Calculated properties

Within r2SCAN+rVV10 shifted to the HSE06 gap, Ba2LuInSe5 (Cmc2_1) is found to have a static refractive index n(0) of 2.47, an optical permittivity ε_opt of 6.11, an index of refraction at 589 nm of 2.71, a static electronic birefringence of 0.063, a 589 nm birefringence of 0.057 and an optical absorption edge at 1 μm⁻¹ (direct transitions only) of 2.20 eV. Within r2SCAN+rVV10, C5NCl5 (Pc) is found to have an atomic volume of 17.9 Å^3/atom. Within r2SCAN+rVV10, Bi3TeSe6 (P2_1/m) is found to have an average volume of bismuth atoms by Bader partitioning of 25.0 Å3, an average volume of tellurium atoms by Bader partitioning of 28.4 Å3 and an average volume of selenium atoms by Bader partitioning of 33.3 Å3. Within r²SCAN, LaPdAu (P-62m) (remark: metallic, and in good metals electrons carry most of the heat) is found to have a bulk/shear modulus ratio of 3.55, a longitudinal sound velocity v_L of 3.41 km s⁻¹, a shear sound velocity of 1.54 km s⁻¹, an average elastic wave velocity v_m of 1.74 km s⁻¹, a Debye temperature T_D of 184 K and a lower limit of lattice thermal conductivity of 0.45 W/(m K). Within SCAN, Sr2TiAlO6 (Fm-3m) (on the lattice of Sr2ZrAlO6) is found to have a DOS within ~0.2 eV of E_F of 0.454 states/eV per atom. Nb2AlC MAX phase was studied in r²SCAN, where its theoretical band gap E_g equals 0.00 eV. In experiments on it, the band gap is 0 eV (a metal, no gap). Within r²SCAN, a tungsten contact on aluminum nitride (0001) is found to have an interface energy of 3.39 J/m^2. Within r2SCAN with HSE06 band edges, a potassium self-interstitial in KAgO (I4/mmm) (in the growth that favours it most) is found to have a defect formation energy at the valence band maximum (q = 0) of 2.29 eV.